Bi3GaSe6 (Cmc21) by r²SCAN+rVV10 -> m_h* along c 0.49 m_e, hole mass along the a-axis 2.5 m_e, m_h* along b 4.8 m_e
orthorhombic Pd1 S3 Y4 (Cmmm, No. 65) by r2SCAN -> real dielectric function ε_1(633 nm) 0.24, imaginary permittivity ε″ at 633 nm 9.3
rock salt CaS (Fm-3m, No. 225) by PBEsol -> cell volume per atom 22.5 Å³/atom; vs expt.: volume = 23.03 Å³/atom (diffraction)
trigonal Ac1 Au2 Rb1 Sb2 (P-3m1, No. 164) by r²SCAN+rVV10 -> occupied Au 5d band center relative to the Fermi level -4.96 eV, electron occupation of the 5s subshell per antimony atom 1.6, occupied Sb 5s band center relative to the Fermi level -9.56 eV, electron occupation of the 5p subshell per antimony atom 3.9, occupied Sb 5p band center relative to the Fermi level -2.73 eV
VTe2 (P-3m1) by rVV10 -> lowest q = 0 optical phonon frequency ν_opt (minus sign if imaginary) 97.95 cm^-1
AuCu3-type TmIn3 by PBEsol -> formation energy from the elements -0.43 eV atom⁻¹
trigonal Co3 Fe2 Mn1 (P-3m1, No. 164), (10-12) surface by r2SCAN -> work function 4.87 eV
MgSiPAs (I-42d, No. 122), statistically disordered mixed crystal by r2SCAN -> E_mix 4.2 meV per atom, regular-solution interaction parameter 0.033 eV per shared site, mass density 2.98 g cm⁻³, relative excess volume V^E/V_Vegard -0.1 %
hexagonal Al3 Ge2 Rh1 Sc3 (P-62m, No. 189) by r2SCAN -> Sc 3d partial density of states at the Fermi level per eV per Sc atom 0.54, Rh 4d partial density of states at the Fermi level per eV per Rh atom 0.26, Al 3p partial density of states at the Fermi level per eV per Al atom 0.15, Ge 4s partial density of states at the Fermi level per eV per Ge atom 0.011, Ge 4p partial density of states at the Fermi level per eV per Ge atom 0.063
orthorhombic Bi3 In2 Rb3 (Cmcm, No. 63) by r²SCAN+rVV10 -> cell volume per atom 38.2 Å³/atom
tetragonal Ag1 Cr1 In8 (P4mm, No. 99) by r2SCAN -> formation energy from the elements 0.01 eV atom⁻¹
CsNp3O9 (P-1) by r²SCAN+U -> EFG V_zz (Cs) 5.10 ×10²¹ V/m², Cs-site field-gradient asymmetry parameter 0.18, absolute value of eQV_zz/h at the cesium nucleus 0.423 MHz, maximum cesium nuclear quadrupole resonance (NQR) frequency 0.090 MHz
tetragonal La2 Rh4 Sb3 Zr1 (P-4m2, No. 115) by r2SCAN (remark: metallic, and in good metals electrons carry most of the heat) -> Pugh's ratio B/G 4.05, longitudinal speed of sound 4.15 km s⁻¹, shear wave velocity 1.79 km s⁻¹, average speed of sound 2.02 km s⁻¹, T_D 216 K, minimal lattice thermal conductivity (k_min) 0.55 W/mK
monoclinic Ca2 Ni1 Sn2 (C2/m, No. 12), Al on the Sn site (9-fold site), 1 in every 12 substituted by HSE06 -> average DOS within approximately ±0.4 eV of the Fermi level 0.423 states/eV per atom
rhombohedral N2 Ti3 (R-3c, No. 167) by isotropic Eliashberg theory in r²SCAN -> T_c from the isotropic Eliashberg equations using r2SCAN with any SOC correction applied 0.3 K
rhombohedral B1 Ca2 Ni6 P1 (R-3m, No. 166) by r2SCAN -> EFG V_zz (Ca) -1.00 ×10²¹ V/m², Ca-site field-gradient asymmetry parameter 0.00, absolute value of eQV_zz/h at the calcium nucleus 0.986 MHz, maximum calcium nuclear quadrupole resonance (NQR) frequency 0.211 MHz, EFG V_zz (Ni) -1.04 ×10²¹ V/m², Ni-site field-gradient asymmetry parameter 0.18